Mn3Rh [P-4m2]
functional: PBEsol+DMFT
Sommerfeld constant: 54.64 mJ/(mol K²)

B20 manganese monogermanide (MnGe)
functional: r²SCAN
energy above the ground-state hull: 88 meV per atom
cohesive energy: 3.62 eV atom⁻¹
density of states at the Fermi energy: 0.41 per eV per atom
γ$_{bare}$: 1.92 mJ/(mol K²)
crystallographic density D$_x$: 7.40 g/cm^3
expt.: Sommerfeld coefficient 16 mJ/(mol K²)

Cu5Sn [Cmmm]
functional: r²SCAN
energy above the ground-state hull: 51 meV per atom
cohesive energy: 3.74 eV atom⁻¹
density of states at the Fermi energy: 0.27 per eV per atom
γ$_{bare}$: 3.84 mJ/(mol K²)
crystallographic density D$_x$: 9.19 g/cm^3
E$_{form}$ (SOC): 0.052 eV atom⁻¹

quaternary Heusler MnCoNiSn
functional: r²SCAN, quasi-harmonic to first order, at constant pressure, with the electrons' part, if any
heat capacity at constant pressure at 300 K (r2SCAN): 95.6 J/(mol K)

AuSe$_2$ [P2/c]
functional: PET-MAD corrected by optB86b-vdW, by thermodynamic integration
melting temperature: 630 K
heat of fusion by a potential corrected by DFT: 41.1 kJ/mol
volume change on melting (DFT-corrected potential): 7.4 %

Ca$_2$ZnNi$_2$ [Immm], ε$_{biax}$ = -0.8% in the (100) plane
functional: PBEsol+DMFT
Sommerfeld constant: 7.380 mJ/(mol K²)

In6S7 [P21/m]
functional: r²SCAN
Cv (T = 50 K): 109 J/(mol K)
Cv (T = 100 K): 204 J/(mol K)
Cv (T = 200 K): 281 J/(mol K)
Cv (T = 298 K): 303 J/(mol K)
Cv (T = 600 K): 318 J/(mol K)
Cv (T = 1000 K): 322 J/(mol K)

YSc2N3 [P-3m1]
functional: r²SCAN
phonon entropy S$_{ph}$(50 K): 2.4 J/(mol K)
phonon entropy S$_{ph}$(100 K): 17.4 J/(mol K)
phonon entropy S$_{ph}$(200 K): 63.0 J/(mol K)
phonon entropy S$_{ph}$(298 K): 105.0 J/(mol K)
phonon entropy S$_{ph}$(600 K): 196.8 J/(mol K)
phonon entropy S$_{ph}$(1000 K): 270.0 J/(mol K)

PdAg$_2$ [P$\bar{3}$m1]
functional: PBEsol+DMFT
Sommerfeld constant: 1.953 mJ/(mol K²)

La$_2$MgCoTe [P4/mmm]
functional: r²SCAN+rVV10
energy above the ground-state hull: 134 meV per atom
cohesive energy: 4.21 eV atom⁻¹
density of states at the Fermi energy: 0.45 per eV per atom
γ$_{bare}$: 5.30 mJ/(mol K²)
crystallographic density D$_x$: 6.18 g/cm^3
E$_{form}$ (SOC): -0.652 eV atom⁻¹

Y$_4$Fe$_7$Ge$_6$ [Im$\bar{3}$m]
functional: r²SCAN
energy above the ground-state hull: 205 meV per atom
cohesive energy: 4.56 eV atom⁻¹
density of states at the Fermi energy: 0.57 per eV per atom
γ$_{bare}$: 22.8 mJ/(mol K²)
crystallographic density D$_x$: 6.77 g/cm^3

LiCu2MnCl6 [C2/c]
functional: r²SCAN+U
energy above the ground-state hull: 29 meV per atom
density of states at the Fermi energy: 0.19 per eV per atom
γ$_{bare}$: 4.5 mJ/(mol K²)
crystallographic density D$_x$: 3.17 g/cm^3

Sr$_2$Pt$_3$Al$_8$ [P4$_2$/nmc]
functional: r²SCAN
energy above the ground-state hull: 0.0 meV per atom
cohesive energy: 4.67 eV atom⁻¹
density of states at the Fermi energy: 0.24 per eV per atom
γ$_{bare}$: 7.4 mJ/(mol K²)
crystallographic density D$_x$: 6.67 g/cm^3
E$_{form}$ (SOC): -0.870 eV atom⁻¹

Hf$_3$Pt$_{12}$Al [P4/mmm]
functional: r²SCAN
energy above the ground-state hull: 0.0 meV per atom
cohesive energy: 6.73 eV atom⁻¹
density of states at the Fermi energy: 0.29 per eV per atom
γ$_{bare}$: 10.7 mJ/(mol K²)
crystallographic density D$_x$: 19.14 g/cm^3
E$_{form}$ (SOC): -1.025 eV atom⁻¹

TaNbWAl [P4mm], 1 + 1 superlattice
functional: PBEsol+DMFT
Sommerfeld constant: 5.680 mJ/(mol K²)

SrCoGe$_2$ [Cmcm]
functional: r²SCAN
energy above the ground-state hull: 61 meV per atom
cohesive energy: 3.95 eV atom⁻¹
density of states at the Fermi energy: 0.51 per eV per atom
γ$_{bare}$: 4.84 mJ/(mol K²)
crystallographic density D$_x$: 6.15 g/cm^3

Ti$_3$Ga$_5$ [Cmcm]
functional: r²SCAN
energy above the ground-state hull: 44 meV per atom
cohesive energy: 3.99 eV atom⁻¹
density of states at the Fermi energy: 0.45 per eV per atom
γ$_{bare}$: 8.56 mJ/(mol K²)
crystallographic density D$_x$: 6.59 g/cm^3

NiCu$_3$ [P2/m]
functional: r²SCAN
energy above the ground-state hull: 68 meV per atom
cohesive energy: 4.02 eV atom⁻¹
density of states at the Fermi energy: 0.47 per eV per atom
γ$_{bare}$: 4.44 mJ/(mol K²)
crystallographic density D$_x$: 9.26 g/cm^3

MnCrAl [P4/nmm]
functional: PBEsol+DMFT
Sommerfeld constant: 7.440 mJ/(mol K²)

Tb$_3$Si$_2$S$_8$I [C2/c]
functional: r²SCAN
Cv (T = 50 K): 95 J/(mol K)
Cv (T = 100 K): 186 J/(mol K)
Cv (T = 200 K): 273 J/(mol K)
Cv (T = 298 K): 307 J/(mol K)
Cv (T = 600 K): 337 J/(mol K)
Cv (T = 1000 K): 344 J/(mol K)

Pd$_5$AuIn$_2$ [I4/mmm]
functional: r²SCAN
energy above the ground-state hull: 13 meV per atom
cohesive energy: 4.07 eV atom⁻¹
density of states at the Fermi energy: 0.34 per eV per atom
γ$_{bare}$: 6.48 mJ/(mol K²)
crystallographic density D$_x$: 12.19 g/cm^3
E$_{form}$ (SOC): -0.477 eV atom⁻¹

NiPt$_7$Si$_8$ [Pm]
functional: r²SCAN, harmonic
ω$_{upper}$/ω$_{lower}$ of the lowest phonon gap (r2SCAN, 1 for no gap): 1.20
vibrational zero-point energy at the r²SCAN level: 39.3 meV per atom
phonon entropy at 298 K calculated with r2SCAN: 483 J/(mol K)

Mn$_3$Fe [I4/mmm]
functional: r²SCAN
energy above the ground-state hull: 57 meV per atom
cohesive energy: 3.53 eV atom⁻¹
density of states at the Fermi energy: 0.50 per eV per atom
γ$_{bare}$: 4.72 mJ/(mol K²)
crystallographic density D$_x$: 6.86 g/cm^3

alpha-NbO2 [I41/a]
functional: r²SCAN
phonon entropy S$_{ph}$(50 K): 2.4 J/(mol K)
phonon entropy S$_{ph}$(100 K): 11.4 J/(mol K)
phonon entropy S$_{ph}$(200 K): 34.5 J/(mol K)
phonon entropy S$_{ph}$(298 K): 54.9 J/(mol K)
phonon entropy S$_{ph}$(600 K): 99.9 J/(mol K)
phonon entropy S$_{ph}$(1000 K): 136.2 J/(mol K)
expt.: standard entropy 54.5 J/(mol K) (298 K)

Sc2Hf4In3N3 [C2/c]
functional: r²SCAN
energy above the ground-state hull: 0.0 meV per atom
cohesive energy: 5.82 eV atom⁻¹
density of states at the Fermi energy: 0.26 per eV per atom
γ$_{bare}$: 7.4 mJ/(mol K²)
crystallographic density D$_x$: 9.76 g/cm^3
E$_{form}$ (SOC): -1.234 eV atom⁻¹

TiNi$_4$P$_2$ [P4$_2$/mnm]
functional: r²SCAN, harmonic
phonon entropy at 298 K calculated with r2SCAN: 178.5 J/(mol K)
highest q = 0 phonon frequency from the analytic part of the r2SCAN dynamical matrix: 431 cm⁻¹
frequency of the leading phonon instability in r²SCAN (negative, 0 if no mode is unstable): 0 cm⁻¹
r2SCAN frequency of the lowest optical mode at Γ (negative values denote imaginary frequencies): 115 cm⁻¹
average phonon frequency ⟨ω⟩ calculated with r2SCAN: 239 cm⁻¹
vibrational zero-point energy at the r²SCAN level: 44.4 meV per atom

Ba$_2$P$_7$Cl [P2$_1$/m]
functional: r²SCAN+rVV10
Cv (T = 50 K): 75 J/(mol K)
Cv (T = 100 K): 132 J/(mol K)
Cv (T = 200 K): 193 J/(mol K)
Cv (T = 298 K): 219 J/(mol K)
Cv (T = 600 K): 241 J/(mol K)
Cv (T = 1000 K): 246 J/(mol K)

Ti$_3$Cu$_2$Au [P4mm]
functional: r²SCAN
energy above the ground-state hull: 80 meV per atom
cohesive energy: 4.40 eV atom⁻¹
density of states at the Fermi energy: 0.73 per eV per atom
γ$_{bare}$: 10.32 mJ/(mol K²)
crystallographic density D$_x$: 8.53 g/cm^3
E$_{form}$ (SOC): -0.205 eV atom⁻¹

TiAuZn [P$\bar{6}$m2]
functional: r²SCAN
energy above the ground-state hull: 50 meV per atom
cohesive energy: 3.54 eV atom⁻¹
density of states at the Fermi energy: 0.58 per eV per atom
γ$_{bare}$: 4.08 mJ/(mol K²)
crystallographic density D$_x$: 10.65 g/cm^3
E$_{form}$ (SOC): -0.379 eV atom⁻¹

CaScSb2 [R-3m]
functional: r²SCAN+rVV10
energy above the ground-state hull: 89 meV per atom
cohesive energy: 4.03 eV atom⁻¹
density of states at the Fermi energy: 0.46 per eV per atom
γ$_{bare}$: 4.32 mJ/(mol K²)
crystallographic density D$_x$: 4.81 g/cm^3
E$_{form}$ (SOC): -1.028 eV atom⁻¹

Co$_2$PtSiGe [Amm2], pressure: 6 GPa
functional: PBEsol+DMFT
Sommerfeld constant: 16.710 mJ/(mol K²)

PdSn4 with Ni on 2 of 4 Pd sites
functional: r²SCAN
volume change relative to the constituent elements: -4.66 %
enthalpy of formation from the elements: -0.1757 eV/atom
energy above competing phases: 0.0073 eV/atom